Simulation summary

Li2GeTe2 in Pmn21 was studied in r2SCAN+rVV10, where its static dielectric constant κ equals 48.8.
Ba6N3Br2Cl in P-3m1 was studied in r2SCAN+rVV10, where its magnetic moment equals 0.00 μ_B/atom.
Sr2InTaO6 in I4/m was studied in HSE06, where its theoretical band gap equals 5.95 eV. In experiments on Sr2InTaO6 (P21/c), the band gap is 3.84 eV (powder, diffuse reflectance).
Within r2SCAN+rVV10, AgNa2I4 in P-1 is found to have an E_f of -0.91 eV/atom.
Ba2IO6H3 in P31m was studied in r2SCAN+rVV10, where its density ρ equals 5.10 g/cc, its energy relative to competing phases equals 62 meV/atom and its E_coh equals 4.19 eV/atom.
Within LDA, rock-salt CaO in Fm-3m is found to have a m_e* of 0.53 m₀. Experimentally, CaO (phase not stated) has an electron mass of 0.5 m_e (700 K, Hall mobility).
CrNaK2Cl6 in Fm-3m was studied in r2SCAN+U+rVV10, where its theoretical minimum direct energy gap equals 2.87 eV.
LiBC in P63/mmc was studied in r2SCAN+rVV10, where its density ρ equals 2.18 g/cc, its energy relative to competing phases equals -88 meV/atom and its E_coh equals 5.66 eV/atom.
Within LDA, cubic ZrBaO3 in Pm-3m (P = 3 GPa) is found to have a static dielectric constant κ of 54.7. In the lab, ZrBaO3 (Pm-3m) at ambient pressure shows a static permittivity of 43 (ceramic, at 1 MHz).
Within PBEsol+DMFT at 600 K with a fixed double counting, Fe4ThYGe4 in P4/mmm (double counting: fixed, kelvin: 600) is found to have a share of the density of states projected onto magnetic ions at the poorer gap edge in dynamical mean-field theory (0 if there is no gap or a wide band sets it) of 0.0 %.
CoCuTl2Cl6 in I4/m was studied in r2SCAN+U, where its density ρ equals 5.19 g/cc and its energy relative to competing phases equals 25 meV/atom.
rock-salt YAs in Fm-3m was studied in PBE, where its volume equals 24.7 Å³ per atom. Experiment gives YAs (Fm-3m) a volume of 24.21 Å³/atom (diffraction).
Within PBEsol, B2 GaIr is found to have a speed of sound (longitudinal, polycrystalline) of 4.459 km s⁻¹, a polycrystalline shear wave velocity of 1.804 km s⁻¹ and a Θ_D (elastic) of 253.9 K.
Within PET-OMAD-S (machine-learned potential), TiSi2C3 in I-4m2 (remark: without LO-TO splitting) is found to have a highest phonon wavenumber at q = 0 (without LO–TO splitting) of 816 cm-1.
Within non-SCC DFTB (tight binding), Si5C3(010) surface in Cm (8.0 Å slab) (remark: doubtful: the cells may differ in a second way, such as a distortion that only some of them made, so their differences needn't come from the stated change) is found to have a surface energy γ of 1.07 J m⁻².
Pb4Cu4La3 in Immm was studied in r2SCAN, where its density ρ equals 9.42 g/cc, its energy relative to competing phases equals 51 meV/atom, its E_coh equals 3.95 eV/atom and its electronic density of states at the Fermi level N(E_F) equals 0.27 per eV per atom.